Formula; Space group; System; Theory; Remark; Theoretical energy band gap [eV]; lab value
C10H11BrO2; P2_1, monoclinic; -; HSE06; -; 4.1; -
barium tetrapolyphosphate; P1, triclinic; -; r2SCAN; -; 6.0; -
LaSc2Zn; P4/mmm, tetragonal; -; HSE06; -; 0.0; -
C16H28Cl2N4NiO8; P-1, triclinic; -; HSE06; -; 4.8; -
La6Ir2SeS3; C2/m; -; HSE06; -; 0.0; -
monoclinic gallium sesquiselenide; -; under +3.6% shear between [100] and [010]; HSE06; -; 2.1; unstrained Ga2Se3 (β, Cc): band gap = 1.96 eV (300 K, indirect, electroabsorption)
La4BiSe2S; Imma, orthorhombic; -; HSE06; -; 0.0; -
bcc elemental tin; Im-3m, cubic; -; r2SCAN; -; 0.0; Sn (α (gray tin)): band gap = 0.0 eV
ScInGa2N4; I-4, tetragonal; -; GW (G0W0@HSE06); -; 3.3; -
HPbOI; C2/m, monoclinic; freestanding sheet, 2 monolayers; HISS; -; 3.2; -
Ca2Zn4Ge3Si; P-4m2, tetragonal; -; r2SCAN; -; 0.0; -
MgLa2GeO6; R-3, rhombohedral; -; DD-PBE0; -; 6.5; -
Zn5Se4S; I-4, tetragonal; -; G0W0 with spin-orbit coupling; -; 2.8; ZnS0.2Se0.8 (P63mc): band gap = 2.84 eV (nanostructure, UV-vis absorption edge)
Tm2ZnO2Cl4; P-3m1, trigonal; -; HSE06; 4f levels left out; 5.9; -
FrLuSe2; P6_3/mmc, hexagonal; -; HSE06; -; 2.7; -
HfTiS4; C2/m; -; HSE06; -; 1.1; -
SmRu2Si2; I4/mmm; (100) surface, 4.2 Å film; LDA; -; 0.0; -
Zn2CoTa2O8; C2/c; -; HSE06; -; 4.2; -
Ni3Cd; Pmm2, orthorhombic; lattice parameters set to Ni3Ag values; HSEsol; -; 0.0; -
RbIrCl6; R-3m, rhombohedral; -; HSE06; -; 1.1; -
TaTiNbW4Cr; Cm, monoclinic; -; HSE12s; -; 0.0; -
MnCrI4; C2/m, monoclinic; -; r2SCAN+U+rVV10; -; 0.3; -
PtNi5Sn2; I4/mmm, tetragonal; -; HSE06; -; 0.0; -
Ag3TlGa2S6; I-4; -; HSEsol; -; 1.4; -